Computed values

crystal, symmetry, system, functional, remark, result
Ti5Rh4Cu, P4/mmm, -, DFT-r2SCAN, -, dip position in the reflection spectrum 540 nm; reflectivity at the dip wavelength 36 %
orthorhombic Ca2CdP2, "Cmc21, No. 36", -, DFT-r2SCAN, -, static dielectric constant ε_0 16.3
monoclinic InNi8Zn2, "C2/m, No. 12", -, DFT-r2SCAN, -, maximum ρλ over the transport axes 12.6 ×10⁻¹⁶ Ω m²; transport spin polarization P_t 68 %
monoclinic Ga3RuTi6, "P21/m, No. 11", -, DFT-r2SCAN, -, magnetic moment per atom 0.00 μ_B/atom
orthorhombic Al3GaN5Y, "Imm2, No. 44", +0.5% biaxial strain in the (100) plane, DFT-r2SCAN, -, lowest zone-center optical phonon frequency (negative if imaginary) 88.29 cm⁻¹; average ε_∞ 5.178; long-wavelength refractive index n_∞ averaged over polarisation directions 2.276
orthorhombic CdCu2Se4Si(010) surface, "Pmn21, No. 31", "top layer 2 Se, then 2 Cu, from the bulk band edges", DFT-HSE06, -, conduction band minimum below the vacuum level 4.00 eV
rhombohedral Ge3NbTa4Ti, "R3, No. 146", -, PET-OMat-S (machine-learned potential), -, ΔH_f 0.03 eV atom⁻¹
Mg2B2O5, P-1, "neutral Mg vacancy, site 2i at 0.23 0.21 0.35, Mg-rich", DFT-r2SCAN, -, unrelaxed defect formation energy 10.61 eV; variation of the total magnetic moment 2 Bohr magnetons
tetragonal AgBaFSe, "P4/nmm, No. 129", -, DFT-r2SCAN, -, B_0 53 GPa
CoPt5, P4/mmm, -, MACE-MPA-0 (machine-learned potential), without LO-TO splitting, ω_max(Γ) 212 cm⁻¹
tetragonal AsO5V, "P4/n, No. 85", -, DFT-r2SCAN, -, G-modulus 38 GPa; Young modulus 87 GPa
orthorhombic Ca2Ga2In, "Cmmm, No. 65", -, DFT-r2SCAN, -, Ga 4p electron count per atom (filled states) 2.6; centroid of the occupied Ga 4p PDOS (E_F = 0) -2.49 eV
monoclinic CoIr3, "C2/m, No. 12", -, r²SCAN + spin-orbit coupling, -, MAE/V 3.30 MJ/m³; E_MAE 1.1 meV per magnetic atom
spinel Al2S4Zn, -, -, "a hybrid's calculation of manganese's light (HSE06 ΔSCF on r²SCAN+U's structure, scaled to measurement)", -, E_em(Mn²⁺) 2.073 eV
monoclinic C3TiV2, "C2/m, No. 12", -, DFT-r2SCAN, -, absorptive part of the interband relative permittivity at 3 eV 17; absorptive part of the interband relative permittivity at 5 eV 13
monoclinic Be7O11Si2, "P21, No. 4", -, DFT-r2SCAN, -, ΔH_f -2.93 eV atom⁻¹
trigonal C2P2Ti3V, "P-3m1, No. 164", +3.6% uniaxial strain along [0001], DFT-r2SCAN, -, volume 12.3 Å³ per atom
orthorhombic Ba3HgTl, "Cmcm, No. 63", -, "r²SCAN+rVV10, from the Fermi surface", -, mean intraband plasma frequency 2.62 eV
Si2GeC3, Cm, Cm order with 36% unlike pairs, PET-OMat-S (machine-learned potential), -, energy relative to the Cm ordering with 50% unlike pairs 4.794 meV atom⁻¹
monoclinic BiK3S6Y2, "C2/m, No. 12", -, r²SCAN+rVV10, -, principal component of the electric field gradient at the yttrium site 1.86 ×10²¹ V/m²; Y quadrupolar asymmetry parameter η_Q 0.00; principal component of the electric field gradient at the bismuth site -4.65 ×10²¹ V/m²; Bi quadrupolar asymmetry parameter η_Q 0.01; size of the Bi NMR quadrupolar coupling C_Q 47.4 MHz; max. NQR freq. (Bi) 7.90 MHz
tetragonal C2Pa2Rh, "I4/mmm, No. 139", -, DFT-r2SCAN, -, maximum ρλ over the transport axes 50.7 ×10⁻¹⁶ Ω m²
cubic Ba6Ni25S27, "Pm-3m, No. 221", -, DFT-r2SCAN, -, density of states at the Fermi energy 0.72 per eV per atom
Ca2VWO6, P21/c, -, r²SCAN+U, -, theoretical band gap 0.90 eV
cubic LaZr, "Pm-3m, No. 221", on the lattice of LaIn, DFT-r2SCAN, -, theoretical band gap 0.00 eV